formula & space group & system & method & remark & result & measured \\
\hline
dicopper sulfide & Pn$\bar{3}$m & - & DFT (r2SCAN) & - & m$_{e}$* 0.27 mₑ & - \\
FeP$_{3}$O$_{11}$ & C2/c & - & r²SCAN+U & - & elastic constant C$_{11}$ 65.4 GPa; elastic constant C$_{12}$ 14.3 GPa; elastic constant C$_{13}$ 7.0 GPa; elastic constant C$_{22}$ 21.3 GPa; elastic constant C$_{23}$ -0.1 GPa; elastic constant C$_{33}$ 45.5 GPa & - \\
As$_{2}$TeSe$_{2}$ & C2/m & - & HSE06, with r²SCAN's spin-orbit correction & - & computed photodiode band gap 0.93 eV & - \\
B33 NiTi & Cmcm & -1.5% isotropic strain within the (001) plane & HSEsol & - & mean atomic volume 12.9 Å3/atom & unstrained NiTi (P21/m): volume 13.68 Å³/atom (diffraction) \\
SrNi2P2 & I4/mmm & - & DFT (r2SCAN) & - & Δ$_{SC}$ 0.42 meV; relative width of the superconducting gap distribution 55 %; London magnetic penetration depth 51 nm; ξ 160 nm; electronic heat capacity coefficient renormalised by electron-phonon coupling 11 mJ/(K² mol of formula units); N(E$_{F}$) for both spins 0.58 per eV per atom & - \\
Mg$_{3}$IrO$_{6}$ & R3 & double counting: following, bands: pbesol, kelvin: 600 & PBEsol+DMFT at 600 K & - & proportion of states on the magnetic ions at the poorer edge of the DMFT band gap, defined as 0 if the gap is absent or set by a broad band 41 % & - \\
LiCdP & P6$_{3}$mc & - & DFT (PBEsol) & without LO-TO splitting & highest phonon wavenumber at q = 0 (without LO–TO splitting) 326 1/cm & - \\
Sr$_{8}$Al$_{7}$ & P2$_{1}$3 & - & DFT (r2SCAN) & - & net magnetic moment μ 0.19 μB per atom & - \\